With r2SCAN, we obtain for Ba$_{5}$Cd$_{2}$Sb$_{4}$O$_{2}$ (#12) a mass density of 6.06 g/cm^3, a formation energy with respect to competing phases of -17 meV/atom and a cohesive energy of the solid of 3.70 eV atom⁻¹.
Calculations on AlAsO4 (P3121) with r2SCAN+rVV10 yield a mass density of 3.45 g/cm^3, a formation energy with respect to competing phases of 35 meV/atom and a cohesive energy of the solid of 5.24 eV atom⁻¹. Measurements on it find a density of 3.359 g/cm³ (trigonal).
With r2SCAN, we obtain for the strontium scandium ruthenium oxide Sr2ScRuO6 (P2_1/c, No. 14) a mass density of 5.47 g/cm^3, a formation energy with respect to competing phases of -70 meV/atom and a cohesive energy of the solid of 5.87 eV atom⁻¹.
Calculations on Ba3CoS5 (I4/mcm) with r2SCAN yield a mass density of 4.33 g/cm^3, a formation energy with respect to competing phases of 87 meV/atom and a cohesive energy of the solid of 4.53 eV atom⁻¹.
Calculations on the barium cadmium aluminum silicide Ba2CdAlSi2 (P-6m2, No. 187) with r2SCAN yield a mass density of 4.48 g/cm^3, a formation energy with respect to competing phases of 39 meV/atom, a cohesive energy of the solid of 3.43 eV atom⁻¹ and a D(E$_{F}$) of 0.47 per eV per atom.
Calculations on ScRuSi (Pnma) with r2SCAN yield a mass density of 6.04 g/cm^3, a formation energy with respect to competing phases of 32 meV/atom, a cohesive energy of the solid of 5.93 eV atom⁻¹ and a D(E$_{F}$) of 0.81 per eV per atom.
Calculations on LiLaSn (#216) with PBE yield a mass density of 4.51 g/cm^3 and a cohesive energy of the solid of 3.49 eV atom⁻¹.
With r2SCAN+rVV10, we obtain for ZnSO$_{4}$ (#121) a mass density of 4.09 g/cm^3, a formation energy with respect to competing phases of 56 meV/atom and a cohesive energy of the solid of 4.26 eV atom⁻¹. Experiment gives ZnSO4 (Pnma) a density of 3.8 g/cm³ and a cohesive energy of 2389 kJ/mol (standard enthalpy of atomisation at 298 K).
With PBEsol, we obtain for AlBAs$_{2}$ (#160) a mass density of 4.286 g/cm^3, an avg. NN distance r$_{NN}$ of 2.180 angstrom, a lattice constant a of 3.678 angstrom, a c of 18.62 angstrom and an avg. NN distance at the Al site (4 neighbors) of 2.384 angstrom.
Calculations on Zr$_{2}$Pt$_{2}$BeSi (#26) with r2SCAN yield a mass density of 10.72 g/cm^3, a formation energy with respect to competing phases of 4 meV/atom, a cohesive energy of the solid of 6.27 eV atom⁻¹ and a D(E$_{F}$) of 0.55 per eV per atom.
With r2SCAN+rVV10, we obtain for Rb$_{2}$Te$_{2}$ (#127) a mass density of 4.56 g/cm^3 and a cohesive energy of the solid of 2.68 eV atom⁻¹.
Calculations on Ba2GeSe4 (P21/m) with PBE yield a mass density of 4.68 g/cm^3, a formation energy with respect to competing phases of 11 meV/atom and a cohesive energy of the solid of 3.93 eV atom⁻¹.
Calculations on LuNb$_{3}$H$_{8}$ (#221) with PBE yield a mass density of 7.58 g/cm^3, a formation energy with respect to competing phases of 39 meV/atom, a cohesive energy of the solid of 3.92 eV atom⁻¹ and a D(E$_{F}$) of 0.40 per eV per atom.
With r2SCAN, we obtain for CsB$_{2}$C$_{4}$ (#189) a mass density of 3.07 g/cm^3, a cohesive energy of the solid of 6.25 eV atom⁻¹ and a D(E$_{F}$) of 0.293 per eV per atom.
Calculations on CaSn (#63) with PBEsol yield a mass density of 4.490 g/cm^3, an avg. NN distance r$_{NN}$ of 3.062 angstrom, a lattice constant a of 4.740 angstrom, a b-axis length of 11.45 angstrom, a c of 4.327 angstrom and an avg. NN distance at the Ca site (15 neighbors) of 3.732 angstrom. As measured, CaSn (Cmcm) has a = 4.81, b = 11.54, c = 4.35 Å (base-centered orthorhombic Cmcm, single crystal, single-crystal X-ray diffraction, on the paper's own axes).
Calculations on Cs$_{2}$MgSn$_{3}$Ge (#160) with r2SCAN yield a mass density of 4.35 g/cm^3, a formation energy with respect to competing phases of 91 meV/atom and a cohesive energy of the solid of 2.63 eV atom⁻¹.
With PBE, we obtain for KCrO$_{2}$ (#194) a mass density of 4.18 g/cm^3 and a cohesive energy of the solid of 4.57 eV atom⁻¹.
With r2SCAN, we obtain for SrAg$_{2}$Ge$_{2}$ (#139) a mass density of 6.92 g/cm^3, a formation energy with respect to competing phases of -17 meV/atom and a D(E$_{F}$) of 0.29 per eV per atom.
Calculations on TiMoTc2 (Fm-3m) with r2SCAN yield a mass density of 9.50 g/cm^3, a formation energy with respect to competing phases of -50 meV/atom, a cohesive energy of the solid of 6.11 eV atom⁻¹ and a D(E$_{F}$) of 0.32 per eV per atom.
Calculations on PbBi2Nb2S4 (R-3m) with r2SCAN+rVV10 yield a mass density of 7.61 g/cm^3, a formation energy with respect to competing phases of 63 meV/atom, a cohesive energy of the solid of 4.64 eV atom⁻¹ and a D(E$_{F}$) of 0.38 per eV per atom.
With r2SCAN+U, we obtain for the manganese chromium ruthenium oxide Mn2CrRuO6 (R3, No. 146) a mass density of 5.58 g/cm^3 and a formation energy with respect to competing phases of 40 meV/atom.
With r2SCAN, we obtain for ScCu2Si2 (I4/mmm) a mass density of 5.23 g/cm^3, a formation energy with respect to competing phases of -35 meV/atom, a cohesive energy of the solid of 4.76 eV atom⁻¹ and a D(E$_{F}$) of 0.20 per eV per atom.
With r2SCAN+rVV10, we obtain for BaHSI (#160) a mass density of 3.71 g/cm^3 and a cohesive energy of the solid of 3.73 eV atom⁻¹.
With r2SCANh, we obtain for IrO$_{2}$ (#136) a mass density of 11.75 g/cm^3. Measurements on it find a density of 11.7 g/cm³.